Ca6Si2Bi [Immm]
functional: r2SCAN
colour CIELAB (L*): 70
colour CIELAB (a*): 2
colour CIELAB (b*): -10
colour CIELAB (C*): 11

Tl2Mo7O22 [C2/c]
functional: r2SCAN
electron mass (along b): 3.4 m_e
electron mass (at 3° from [101]): 5.0 m_e
electron mass (at 3° from [10−1]): 38 m_e

NH4BC4N4 [I4_1/a]
functional: r²SCAN+rVV10
volume: 12.4 Å³ per atom
lab value: volume 13.39 Å³/atom (293 K, diffraction)

CaMg3Cu8 [R3m]
functional: r2SCAN
mean Bader basin volume (Ca): 12.6 Å³
mean Bader basin volume (Mg): 6.5 Å³
mean Bader basin volume (Cu): 18.1 Å³

RbV2O4(IO3)3 [Ima2]
functional: r²SCAN shifted to the HSE06 gap
refractive index at 589 nm (along a): 2.56
refractive index at 589 nm (along b): 2.16
refractive index at 589 nm (along c): 2.15

NbAu2 [P6/mmm], (11-20) surface, 9.2 Å film
functional: r2SCAN
surface energy: 1.90 J/m²

Hf4RuZn3 [P4/mmm]
functional: HSE06
density of states within about 0.2 eV of the Fermi level: 0.205 states/eV per atom

orthorhombic silicon disulfide [Ibam], -0.75% axial strain in the [010] direction
functional: PBEsol on HSE06 bands + SOC
electron mobility at 300 K (mean over directions): 80.27 cm²/(V s)
electron mobility at 300 K (along the stress): 80.19 cm²/(V s)
electron mobility at 300 K (across the stress, on average): 80.31 cm²/(V s)
hole mobility at 300 K (mean over directions): 27.29 cm²/(V s)
hole mobility at 300 K (along the stress): 9.361 cm²/(V s)
hole mobility at 300 K (across the stress, on average): 36.26 cm²/(V s)